{"formula": "ordered CuIn0.5Ga0.5O2", "sg": "P-3m1", "case": "copper vacancy, under the most favorable growth conditions for the defect", "xc": "r²SCAN with HSE06 band edges", "defect formation enthalpy with the Fermi energy at midgap [eV]": 1.05}
{"formula": "SrBiSe2F", "sg": "P4/nmm", "xc": "r²SCAN+rVV10", "computed energy band gap [eV]": 0.84}
{"formula": "ZrRh2Pt intermetallic", "sg": "P4/mmm", "xc": "r²SCAN", "B_0 [GPa]": 237}
{"formula": "K3MnBrF6", "sg": "P4/mbm", "xc": "r²SCAN+U", "closest Mn–F contact distance [Å]": 1.81, "closest K–F contact distance [Å]": 2.82, "closest K–Br contact distance [Å]": 3.02}
{"formula": "LaPdAgSn2", "sg": "P4/nmm", "xc": "r²SCAN", "remark": "metallic, and in good metals electrons carry most of the heat", "Pugh's ductility index (B/G)": 2.84, "P-wave velocity V_P [km/s]": 3.93, "transverse wave speed c_T [km/s]": 1.92, "average sound speed v_avg [km/s]": 2.16, "Debye temperature [K]": 224, "glass limit of κ_lat [W/m-K]": 0.53}
{"formula": "ZrPd6Al intermetallic", "sg": "P4/mmm", "xc": "r²SCAN", "product of resistivity and electron mean free path along the least favourable axis [×10⁻¹⁶ Ω m²]": 25.5}
{"formula": "CsNaN4", "sg": "I41/amd", "xc": "r²SCAN", "mean atomic volume [Å³ per atom]": 19.1}
{"formula": "Sr8Mg", "sg": "I4/mmm", "xc": "r²SCAN", "elastic constant C11 [GPa]": 16.2, "elastic constant C12 [GPa]": 11.5, "elastic constant C13 [GPa]": 10.2, "elastic constant C33 [GPa]": 21.4, "elastic constant C44 [GPa]": 12.2, "elastic constant C66 [GPa]": 14.4}
{"formula": "Na3Ag3W2O6F6", "sg": "R-3", "case": "Nb on W's site", "xc": "r²SCAN with HSE06 band edges", "remark": "further charges may be stable", "ZPL of the conduction-band-to-defect transition (initial charge state 0) [eV]": 2.69, "reorganization energy for electron capture by the q = 0 defect [eV]": 0.68, "average phonon energy ⟨ħω⟩ for electron trapping at a defect of charge 0 [meV]": 66, "classical barrier for electron capture by multiphonon emission at a center of charge 0 [eV]": 1.47, "emission peak energy for radiative electron capture in charge state 0 [eV]": 2.01, "free-to-bound emission linewidth at 300 K (electron capture in charge state 0) [eV]": 0.54}
{"formula": "K3NbSe4 (potassium niobium selenide)", "sg": "Pnma", "case": "tungsten dopant on a niobium site, under the most favorable growth conditions for the defect", "xc": "r²SCAN+rVV10 with HSE06 band edges", "charge-state +1 formation energy (E_F at the VB maximum) [eV]": -1.64, "charge-state 0 formation energy (E_F at the VB maximum) [eV]": 0.01, "charge-state -1 formation energy (E_F at the VB maximum) [eV]": 2.42}
{"formula": "MgCuAl3 intermetallic", "sg": "P21/m", "xc": "r²SCAN", "computed energy band gap [eV]": 0.00}
{"formula": "NbCrGe (niobium chromium germanide)", "sg": "P4/nmm", "xc": "r²SCAN", "magnetic moment [μ_B/atom]": 0.00}
{"formula": "Na2BeB2O5", "sg": "C2/c", "case": "oxygen vacancy, 8f site, fractional coordinates 0.16, 0.33, 0.66", "xc": "r²SCAN with HSE06 band edges", "remark": "further charges may be stable", "300 K emission peak width (FWHM) for capture of a VBM hole by the 0 charge state [eV]": 1.01}
{"formula": "AuGa intermetallic", "sg": "Pnma", "xc": "r²SCAN", "elastic-constant Debye temperature T_D [K]": 217.0}
{"formula": "Sr3Cu2In9 intermetallic", "sg": "Immm", "xc": "r²SCAN", "PDOS(E_F) of strontium 4d orbitals per eV per atom of Sr": 0.42, "PDOS(E_F) of copper 3d orbitals per eV per atom of Cu": 0.073, "PDOS(E_F) of indium 5s orbitals per eV per atom of In": 0.067, "PDOS(E_F) of indium 5p orbitals per eV per atom of In": 0.27}
{"formula": "Hf2ON2", "sg": "P1", "xc": "r²SCAN shifted to the HSE06 gap", "principal refractive index at 589 nm (axis inclined 45° to c)": 2.56, "index of refraction at 25° to the b-axis for a wavelength of 589 nm": 2.57, "refractive index for 589 nm light polarised at an angle of 17° to the a-axis": 2.58}
{"formula": "NiRh2Pt intermetallic", "sg": "I4/mmm", "xc": "r²SCAN", "ΔH_f [eV/atom]": -0.02}
{"formula": "diamond cubic silicon", "sg": "Fd-3m", "case": "iron-zinc pair (Fe_i–Zn_Si)", "xc": "HSE06", "remark": "at or just beyond a band edge in HSE06", "(+/0) charge transition level above the VBM [eV]": 0.00, "(+/0) charge transition level below the CBM [eV]": 1.14}
{"formula": "NdSeF", "sg": "P4/nmm", "xc": "r²SCAN with spin–orbit coupling", "ratio of a-axis electrical conductivity to relaxation time at 600 K without doping [×10¹⁸ per Ω m s]": 5.8e-05, "ratio of a-axis electrical conductivity to relaxation time at 900 K without doping [×10¹⁸ per Ω m s]": 0.0049, "conductivity-to-relaxation-time ratio (undoped, c direction, 600 K) [×10¹⁸ per Ω m s]": 1.1e-05, "conductivity-to-relaxation-time ratio (undoped, c direction, 900 K) [×10¹⁸ per Ω m s]": 0.0010}
{"formula": "Y2Rh3Ge5", "sg": "Ibam", "xc": "r²SCAN", "principal EFG component V_zz at the Y site [×10²¹ V/m²]": -1.51, "Y-site field-gradient asymmetry parameter": 0.57}
{"formula": "Yb3MnCo4Ni intermetallic", "sg": "Imma", "xc": "r²SCAN", "mean atomic volume [Å³ per atom]": 15.4}
{"formula": "K4Mo5O15(SeO3)2·2H2O", "sg": "C2", "xc": "r²SCAN", "mean atomic volume [Å³ per atom]": 14.5, "lab value": "volume 14.45 Å³/atom (293 K, diffraction)"}
{"formula": "NbV2Al intermetallic", "sg": "Fm-3m", "case": "temperature: 600 K", "xc": "r²SCAN", "phononic part of the thermal conductivity [W/m-K]": 28, "isotopically pure lattice thermal conductivity [W/m-K]": 28, "phonon thermal conductivity κ_ph in grains of size 100 nm [W/m-K]": 20, "phonon thermal diffusivity [mm²/s]": 11, "volumetric heat capacity at constant volume [MJ/(m³ K)]": 2.60, "specific-heat-weighted anharmonic phonon linewidth in percent of frequency": 0.59}
{"formula": "La6NiGa2 intermetallic", "sg": "P-62m", "xc": "r²SCAN", "mean atomic volume [Å³ per atom]": 28.7}
{"formula": "Ho2S3 (holmium(III) sulfide)", "sg": "P21/m", "xc": "r²SCAN", "5d orbital population per Ho atom (occupied states)": 1.8, "3p orbital population per S atom (occupied states)": 4.7, "DOS-weighted average of E − E_VBM over occupied S 3p states [eV]": -2.19}
{"formula": "Fr4Rb3F8", "sg": "C2/m", "xc": "r²SCAN", "total spin magnetic moment with spin-orbit coupling [μB per formula unit]": 0.33}
{"formula": "zinc-blende aluminum arsenide", "case": "neutral aluminum antisite on the arsenic site, aluminum-rich, 54 atoms/cell", "xc": "PBEsol", "remark": "doubtful", "E_f [eV]": 2.78}
{"formula": "stannite-type copper magnesium tin sulfide", "xc": "r²SCAN", "B_0 [GPa]": 71}
{"formula": "Er5Si3", "sg": "P63/mcm", "xc": "r²SCAN", "⟨q_Bader⟩(Er) [e]": 1.30, "⟨q_Bader⟩(Si) [e]": -2.13}
{"formula": "BiScSe3 (bismuth scandium selenide)", "sg": "P21/m", "xc": "HSE06", "computed energy band gap [eV]": 1.54}
{"formula": "CuIrS2 (copper iridium sulfide)", "sg": "C2/m", "xc": "r²SCAN", "G [GPa]": 45.3, "modulus of elasticity [GPa]": 121, "negative ratio of transverse to axial strain": 0.34, "mass density [g cm⁻³]": 7.96, "inverse volume compressibility [GPa]": 116, "universal anisotropic index": 1.2}
{"formula": "Ag3Sc3SnSe8", "sg": "R-3m", "xc": "r²SCAN", "closest Sc–Se contact distance [Å]": 2.71, "closest Sn–Se contact distance [Å]": 2.72, "closest Ag–Se contact distance [Å]": 2.86}